Q: What does BLYP give for BaNiF4 (No. 36)?
A: The formation energy is -2.95 eV per atom.

Q: What does r²SCAN give for Co2UN2 (No. 14)?
A: The formation energy is -0.88 eV per atom.

Task: estimate the r²SCAN result for PrPt5 (No. 191).
Answer: formation energy -0.78 eV per atom

Task: estimate the r2SCAN+D3(BJ) result for ZrTi2Se3H3I3 (No. 8).
Answer: formation energy -1.01 eV per atom

Q: What does r²SCAN give for Zn5HgSe6 (No. 1)?
A: The formation energy is -0.58 eV per atom.

Q: What does r2SCAN+U give for Tl2ZnMnF6 (No. 225)?
A: The formation energy is -2.47 eV per atom.

Q: What does GGA-PBEsol give for Zr4CoRh5Sn4 (Pm)?
A: The formation energy is -0.77 eV per atom.

Experiment gives SnSe (Pnma) a formation enthalpy of -89.96 kJ/mol.
Task: estimate the BEEF-vdW result for orthorhombic SnSe (No. 62).
Answer: formation energy -0.47 eV per atom

Task: estimate the r²SCAN result for Y3Ni4Sn2 (C2/m).
Answer: formation energy -0.52 eV per atom

Q: What does r2SCAN+rVV10 give for BaLaAgSe3 (No. 63)?
A: The formation energy is -1.87 eV per atom.

Task: estimate the DFT-LDA result for InSiTe3 (P-31m) (remark: doubtful: it includes the strain energy of another functional's geometry).
Answer: formation energy -0.17 eV per atom

Q: What does rev-vdW-DF2 give for skutterudite CeRu4P12?
A: The formation energy is -0.72 eV per atom.

Q: What does rVV10 give for Ti2ZrNi (No. 123)?
A: The formation energy is -0.18 eV per atom.

Task: estimate the r²SCAN result for Y3Cu2Ge4 (No. 12).
Answer: formation energy -0.77 eV per atom

Q: What does r²SCAN give for W3I7 (No. 14)?
A: The formation energy is -0.24 eV per atom.

Q: What does r2SCAN+U give for alpha-NaCuPO4?
A: The formation energy is -2.06 eV per atom.

Q: What does WC give for LiLuC2O6 (R-3)?
A: The formation energy is -2.19 eV per atom.

Task: estimate the SevenNet-0 (machine-learned potential) result for MgNb3Ir2NiIn2 (Amm2).
Answer: formation energy -0.24 eV per atom

Task: estimate the r2SCAN+rVV10 result for CmSI (No. 59).
Answer: formation energy -1.93 eV per atom

Task: estimate the r2SCAN+rVV10 result for FrNa2NbSe4 (I-42m).
Answer: formation energy -1.19 eV per atom

Task: estimate the r²SCAN result for Zr4ON (No. 109).
Answer: formation energy -1.66 eV per atom

Task: estimate the GGA-PBEsol result for ilmenite-type LiAsO3.
Answer: formation energy -1.69 eV per atom

Task: estimate the r2SCAN+rVV10 result for CuIn31Te16S32 (No. 8) (non-spin-polarized).
Answer: formation energy -0.58 eV per atom

Q: What does r²SCAN give for SrY2Te4 (No. 10)?
A: The formation energy is -1.79 eV per atom.